Computed values

* CsTbZnS$_3$ [Cmcm, no. 63]: r2SCAN+rVV10 (remark: 4f levels left out) calculated lowest direct bandgap 3.03 eV
* HgCdTeS [R3m, no. 160]: HSE calculated lowest direct bandgap 0.31 eV, calculated band-gap energy (incl. SOC) 0.00 eV
* Ca$_2$Ge$_3$O$_8$ [C2/m, no. 12]: GW (G0W0 from r2SCAN) calculated lowest direct bandgap 6.23 eV, Z factor at the valence band edge 0.79, Z factor at the conduction band edge 0.85, calculated band-gap energy (incl. SOC) 5.89 eV, calculated lowest direct energy gap with spin–orbit effects 6.23 eV
* K6Ta4O13 [P4/mmm]: HSE calculated lowest direct bandgap 1.85 eV, calculated band-gap energy (incl. SOC) 1.17 eV, density 5.81 g/cm^3, decomposition energy ΔE$_d$ (compound minus competing phases) 73 meV per atom
* NaTlIrF$_6$ [P-31c, no. 163]: r²SCAN calculated lowest direct bandgap 0.47 eV
* Cm$_2$Br$_5$ [P2$_1$/m, no. 11]: HSE calculated lowest direct bandgap 1.25 eV
* C22H22CuN8O4 [P-1]: HSE calculated lowest direct bandgap 3.71 eV
* CsRuV2O8 [C2/m]: HSE calculated lowest direct bandgap 2.22 eV
* YCdZn2P3 [Cmc21]: GGA-PBEsol calculated lowest direct bandgap 0.98 eV
* MnTe [F-43m, no. 216]: HSE calculated lowest direct bandgap 2.79 eV, calculated band-gap energy (incl. SOC) 2.64 eV [measured: MnTe (zincblende, F-43m): band gap = 3.2 eV (film, metastable, MBE-grown), band gap = 3.18 eV (film, 10 K)]
* CdGaAsS [Pmn2$_1$, no. 31]: HSE calculated lowest direct bandgap 1.49 eV
* La$_2$O$_2$(SeO$_3$) [Pc, no. 7]: HSE calculated lowest direct bandgap 5.00 eV, calculated band-gap energy (incl. SOC) 4.95 eV
* TlLaTeS [R-3m, no. 166]: HSE calculated lowest direct bandgap 2.06 eV, calculated band-gap energy (incl. SOC) 1.67 eV, calculated lowest direct energy gap with spin–orbit effects 1.76 eV
* smithsonite (ZnCO$_3$) [R-3c, no. 167]: LAK calculated lowest direct bandgap 5.42 eV
* antifluorite Na$_2$Se: HSE calculated lowest direct bandgap 2.98 eV
* ScNbO$_4$ [C2/m, no. 12]: HSE calculated lowest direct bandgap 5.32 eV, calculated band-gap energy (incl. SOC) 4.81 eV [measured: ScNbO4 (P2/c): optical gap = 4.8 eV (from a fit with excitons, not a Tauc plot, at room temperature, by diffuse reflectance, on a powder); ScNbO4 (monoclinic wolframite-type, P2/c): band gap = 4.8 eV (powder, UV-vis diffuse reflectance)]